DFT results

ZrV2H3 (R-3m), element: H; a learned potential, harmonic, on a structure that the potential relaxed and DFT didn't; upper edge divided by lower edge of the lowest-frequency gap in the phonon spectrum computed with a machine-learning force field (1 without a gap): 3.4; zero-point energy from a machine-learned potential: 146.1 meV per atom; vibrational entropy at 298 K from a machine-learning potential: 88.2 J/(mol K); hydrogen phonon band centre from a machine-learned interatomic potential: 1364 1/cm; rms displacement of H along one axis at 298 K from a machine-learned potential: 0.127 Å
Ga2AlAs3 (I-4m2); PET-OMAD-S (machine-learned potential); lowest optical phonon frequency at Γ (imaginary shown as negative): 69.83 1/cm; directionally averaged linear coefficient of thermal expansion (CTE) at 300 K: 5.448 10⁻⁶/K; macroscopic Grüneisen parameter at 300 K: 0.632; C_p at 300 K: 138.18 J/(mol K); absolute entropy at 298.15 K: 192.00 J/(mol K)
KRhTe2 (P-3m1, No. 164), element: Te; a learned potential, harmonic, at constant volume, on a structure that the potential relaxed and DFT didn't; lattice specific heat C_v at 298 K (harmonic phonons, ML potential): 96.0 J/(mol K)
PbS (P213, No. 198); a learned potential, harmonic, at constant volume, on a structure that the potential relaxed and DFT didn't; lattice specific heat C_v at 298 K (harmonic phonons, ML potential): 47.8 J/(mol K) [experiment: PbS (galena, Fm-3m): heat capacity = 49.48 J/(mol K) (298 K)]
Li2NiSi (F-43m, No. 216), element: Si; a learned potential, harmonic, on a structure that the potential relaxed and DFT didn't; upper edge divided by lower edge of the lowest-frequency gap in the phonon spectrum computed with a machine-learning force field (1 without a gap): 1.12; zero-point energy from a machine-learned potential: 57.2 meV per atom; vibrational entropy at 298 K from a machine-learning potential: 82.8 J/(mol K); silicon phonon band centre from a machine-learned interatomic potential: 249 1/cm; rms displacement of Si along one axis at 298 K from a machine-learned potential: 0.083 Å
MnU2O6 (P42/mnm, No. 136); r²SCAN+U, quasi-harmonic to first order, at constant pressure; heat capacity at constant pressure at 300 K (r2SCAN+U): 187.2 J/(mol K)
orthorhombic CoTe2, double counting: fixed, kelvin: 600; PBEsol+DMFT at 600 K with a fixed double counting, paramagnetic; DMFT gap in the paramagnetic phase: 0.0 eV; mass enhancement m*/m from DFT+DMFT: 1.7; γ per formula unit (DMFT): 12.4 mJ/(mol K²); largest PM-state long-lived site magnetic moment along one axis calculated with DMFT: 0.5 μ_B; maximum instantaneous local moment along a single axis (DMFT): 1.43 μ_B [experiment: CoTe2 (Pnnm): band gap = 0 eV (a metal, no gap), Sommerfeld coefficient = 12.45 mJ/(mol K²) (below 7 K, from the heat capacity, on a single crystal)]
NaCuIn2S4 (I-4); PET-OMAD, quasi-harmonic to first order, at constant pressure (on a structure that the potential relaxed and DFT didn't); molar heat capacity C_p at 300 K using a machine-learning force field: 184.8 J/(mol K)
TaO (Pm-3m, No. 221); PET-OMAD-S (machine-learned potential); lowest optical phonon frequency at Γ (imaginary shown as negative): 113.8 1/cm; directionally averaged linear coefficient of thermal expansion (CTE) at 300 K: 5.411 10⁻⁶/K; macroscopic Grüneisen parameter at 300 K: 1.602; C_p at 300 K: 40.52 J/(mol K); absolute entropy at 298.15 K: 46.16 J/(mol K)
SrPdN (P42/mmc, No. 131); PET-MAD, harmonic, at constant volume, on a structure that the potential relaxed and DFT didn't; lattice specific heat C_v at 298 K (harmonic phonons, ML potential): 64.2 J/(mol K)
NbF5 (C2/c); r²SCAN+rVV10, harmonic; upper-to-lower edge frequency ratio of the lowest phonon band gap (r2SCAN, 1 if no gap): 1.37; vibrational zero-point energy at the r²SCAN level: 56.9 meV per atom; DFT (r2SCAN) vibrational entropy at T = 298 K: 154.8 J/(mol K); C_v (r2SCAN, harmonic, T = 298 K): 120.6 J/(mol K) [experiment: NbF5 (C2/m): heat capacity = 134.7 J/(mol K) (298 K); NbF5 (monoclinic, C2/m): standard entropy = 160 J/(mol K) (298 K)]
NaCl-type SrS; PBE; directionally averaged linear coefficient of thermal expansion (CTE) at 300 K: 14.51 10⁻⁶/K; macroscopic Grüneisen parameter at 300 K: 1.497; C_p at 300 K: 48.40 J/(mol K); absolute entropy at 298.15 K: 69.86 J/(mol K) [experiment: linear thermal expansion coefficient = 14 10⁻⁶/K (rock salt, 298 K), heat capacity = 48.7 J/(mol K) (298.15 K, evaluated compilation), standard entropy = 68.2 J/(mol K) (cubic, 298 K)]